When YCo2Ge2 (I4/mmm) is calculated with DFT-r2SCAN, the bulk elastic modulus is 123 GPa.
We ran SevenNet-l3i5 (machine-learned potential) on In4MnPd5 (No. 123) (remark: not the ground state) and found that its min. optical phonon freq. at Γ (imag. as negative) is 34.72 cm-1.
When AlGa4In(110) (No. 12) (thickness t = 11.8 Å) is calculated with DFT (LDA) (remark: doubtful), the D(E) averaged from about 0.2 eV below to about 0.2 eV above EF is 0.374 states/eV per atom.
We ran r2SCAN+rVV10 on Ba2CaOSb2Sr (No. 71) and found that its root mean square displacement (RMSD) of Ba along the crystallographic a axis at 298 K is 0.104 Å, its root-mean-square displacement of barium atoms along b at 298 K is 0.102 Å, its u_rms of Ba along c at 298 K is 0.114 Å, its root mean square displacement (RMSD) of Sr along the crystallographic a axis at 298 K is 0.095 Å, its root-mean-square displacement of strontium atoms along b at 298 K is 0.084 Å and its u_rms of Sr along c at 298 K is 0.100 Å.
When HI3Sc2 (No. 12) is calculated with DFT-HSE06, the theoretical electronic band gap is 0.00 eV.
When Ge32Te40Se28 glass is calculated with r2SCAN with HSE06's shift (remark: a learned potential made the glass; this method failed a lab check: Tauc gap, between like materials), the theoretical E_Tauc is 0.809 eV.
We ran DFT-r2SCAN on Au2NiPt (No. 160) and found that its plasma frequency ωp is 5.75 eV, its Fermi-surface rms average of vF is 6.94 ×10⁵ m/s, its product of electrical resistivity ρ and carrier mean free path λ is 10.8 ×10⁻¹⁶ Ω m², its minimum plasma energy ħω_p is 3.51 eV, its maximum Drude plasma frequency is 6.60 eV and its ρ0λ along the best axis is 8.11 ×10⁻¹⁶ Ω m².
When Ni2Pd3 (No. 15) (spin polarisation off) is calculated with DFT-HSE06, the D(E) averaged from about 0.2 eV below to about 0.2 eV above EF is 0.937 states/eV per atom.
We ran DFT-PBEsol on h-NSc and found that its theoretical electronic band gap is 0.33 eV. As measured, NSc (rock salt, Fm-3m) has a band gap of 1.2 eV (ARPES).
When S_Se (next to 1 In) in InSe3Y (No. 160) (1-in-21 replacement) is calculated with HSE06+D3(BJ), the theoretical maximum gap around the Fermi energy is 1.528 eV and the theoretical E_gap (HOMO-LUMO) is 1.528 eV.
We ran DFT-r2SCAN on PuRuB4 (Cmmm) and found that its elastic stiffness constant C11 is 517 GPa, its elastic stiffness constant C12 is 85.5 GPa, its elastic stiffness constant C13 is 116 GPa, its elastic stiffness constant C22 is 508 GPa, its elastic stiffness constant C23 is 124 GPa and its elastic stiffness constant C33 is 405 GPa.
When BiPd8Te2 (No. 12) is calculated with DFT-r2SCAN, the Pd 4d orbital occupancy per atom is 9.3, the barycentre of the filled part of the Pd 4d band referenced to the Fermi energy is -2.84 eV, the Bi 6s orbital occupancy per atom is 1.7, the barycentre of the filled part of the Bi 6s band referenced to the Fermi energy is -11.48 eV, the Bi 6p orbital occupancy per atom is 3.0 and the barycentre of the filled part of the Bi 6p band referenced to the Fermi energy is -4.47 eV.